| compound | symmetry | case | lab value | theory | remark | result |
|---|---|---|---|---|---|---|
| Dy4CoCd | F-43m | - | - | r2SCAN | - | states at the Fermi level per eV per atom of its element (Dy 5d) 0.79; states at the Fermi level per eV per atom of its element (Co 3d) 0.34; states at the Fermi level per eV per atom of its element (Cd 4d) 0.014 |
| RuPS | P2_1/c | substitutional Br on the S site, growth conditions giving the lowest defect formation energy | - | r²SCAN with HSE06 band edges | - | formation energy with Fermi level at valence band top (charge +1) 1.65 eV; formation energy with Fermi level at valence band top (charge 0) 2.49 eV; formation energy with Fermi level at valence band top (charge -1) 3.60 eV |
| Cs4Sc3NpSe8 | R-3m | - | - | r²SCAN+rVV10 | - | formation energy -1.83 eV per atom |
| KPrPdO3 | C2/m | - | - | r2SCAN | - | distance to the next valence band 0.02 eV |
| Ag3BiCd2O6 | C2/m | Ag-on-Cd antisite defect | - | HSE06 | - | transition level above valence band (+1/0) 0.17 eV; transition level below conduction band (+1/0) 0.59 eV |
| WO2F | C2/c | - | - | r²SCAN+U shifted to the HSE06 gap | - | refractive index at 589 nm (along c) 1.96; refractive index at 589 nm (along b) 1.96; refractive index at 589 nm (perpendicular to the bc plane) 1.92 |
| Cu3Ag | C2/c | - | - | r2SCAN | - | formation energy 0.10 eV per atom |
| Fe5O(PO4)3 | P-1 | - | - | r²SCAN+U | - | magnetic moment 0.00 μB per atom |
| YScTe | P4/nmm | - | - | HSE06 | - | sizes of the largest moments within atomic spheres (Sc) 0.47 μB |
| NiGeF6 | R-3 | T/K = 600 | - | r²SCAN+U | - | median free path (heat carriers) 12 nm; median speed (heat carriers) 3.3 km/s; median lifetime (heat carriers) 3.7 ps |
| Ga2Ge2O7 | P21/c | Bi substituting for Ge, 1 in 8 | - | GW (G₀W₀@r²SCAN) | - | calculated gap between filled and empty levels 2.036 eV |
| Y5Ru19P12 | P-62m | - | - | r2SCAN | - | magnetic moment 0.00 μB per atom |
| PtGaSe3 | P-3m1 | - | - | r²SCAN+rVV10 | - | magnetic moment 0.00 μB per atom |
| Rh5AgZn6 | Immm | - | - | r2SCAN | - | resistivity times mean free path along worst axis 14.7 ×10⁻¹⁶ Ω m² |
| Hf6Zr2C | Fm-3m | - | - | r2SCAN | - | calculated band gap 0.00 eV |
| CdSnSbAs | Cc | conduction electrons | - | r²SCAN+SOC | The undoped crystal's own electrons and holes change the coefficient by 10 μV/K or more up to 10¹⁸ per cm³ at 300 K, up to 10¹⁸ at 600 K and up to 10¹⁹ at 900 K, and the second set's often at heavier doping and lower temperature too. Those values hang on the gap, and on giving electrons and holes the same relaxation time. r2SCAN usually makes a gap too narrow. HSE06 gives these bands a gap of 0.09 eV | Seebeck coefficient at 600 K (doping 1e+18 per cm³) -74 μV/K; Seebeck coefficient at 600 K (doping 1e+19 per cm³) -77 μV/K |
| TiNbMn4 | P6_3mc | j: 0.9, double counting: fixed, bands: r2scan, kelvin: 600 | - | r²SCAN+DMFT at 600 K with J = 0.9 eV and a fixed double counting | - | magnetic ions' share of the states at the poorer edge of the gap by DMFT, taken as 0 if there is no gap or a wide band sets it 0.00 % |
| brownmillerite-type dicalcium aluminate | - | - | - | r2SCAN | - | volume 11.3 Å³ per atom |
| NaCr(CO3)2 | R-3 | - | - | r²SCAN+U | - | volume 10.2 Å³ per atom |
| Ba2NBr | R-3m | conduction electrons | - | r²SCAN+SOC | The undoped crystal's own electrons and holes change the coefficient by 10 μV/K or more up to 10¹⁸ per cm³ at 900 K, and the second set's often at heavier doping and lower temperature too. Those values hang on the gap, and on giving electrons and holes the same relaxation time. r2SCAN usually makes a gap too narrow. HSE06 gives these bands a gap of 1.90 eV | Seebeck coefficient at 300 K (doping 1e+18 per cm³) -532 μV/K; Seebeck coefficient at 300 K (doping 1e+19 per cm³) -335 μV/K; Seebeck coefficient at 300 K (doping 1e+20 per cm³) -153 μV/K; Seebeck coefficient at 300 K (doping 1e+21 per cm³) -42 μV/K |
| PuAm2O6 | P-3m1 | - | - | r²SCAN+U | - | permittivity at 633 nm (ε1) 1.7; permittivity at 633 nm (ε2) 1.6 |
| V2GaC | R-3m | - | - | r²SCAN+rVV10 | - | density of states within about 0.2 eV of the Fermi level 0.598 states/eV per atom; mean Fermi velocity 3.305 10⁵ m/s |
| SrPt2Si | P6_222 | - | - | r2SCAN | - | resistivity times mean free path along worst axis 28.3 ×10⁻¹⁶ Ω m² |
| Sc2O2(SeO3) | P2_1/c | (100) slab, O termination above Se | - | r2SCAN | - | surface energy 0.58 J/m² |
| Sc4As3 | I-43d | - | - | r2SCAN | - | states at the Fermi level 0.64 per eV per atom |
| V2Ni9Al | P4/mmm | - | - | r2SCAN | - | mean Bader charge (V) 1.16 e; mean Bader charge (Ni) -0.48 e; mean Bader charge (Al) 2.00 e |
| SrCaSn2Br8 | P2/m | - | - | r²SCAN+rVV10 shifted to the HSE06 gap | - | refractive index at 589 nm (at 43° from a) 2.10; refractive index at 589 nm (at 44° from c) 2.14; refractive index at 589 nm (along b) 2.15 |
| BaPtGeSi2 | I4mm | - | - | r2SCAN | - | shear modulus 53.0 GPa; Young's modulus 132 GPa; Poisson ratio 0.25; density 7.49 g/cm³; hydrostatic bulk modulus 87.7 GPa; universal anisotropy index 0.05 |
| SBr | Aea2 | 6 GPa | SBr (Aea2) at ambient pressure: volume = 30.02 Å³/atom (diffraction) | rVV10 | - | volume 22.6 Å³ per atom |
| spinel cobalt rhodite | - | T/K = 600 | - | r²SCAN+U | - | frequency below which heat is carried (50%) 89 cm-1; frequency below which heat is carried (90%) 201 cm-1 |
| ErPdP | Pnma | (100) surface, ending in Er over Pd | - | r2SCAN | - | outer atoms move out from slab middle (Er) -0.20 Å |
| RbCu4S3 | P4/mmm | - | - | r2SCAN | - | permittivity at 633 nm (ε1) 5.1; permittivity at 633 nm (ε2) 0.84 |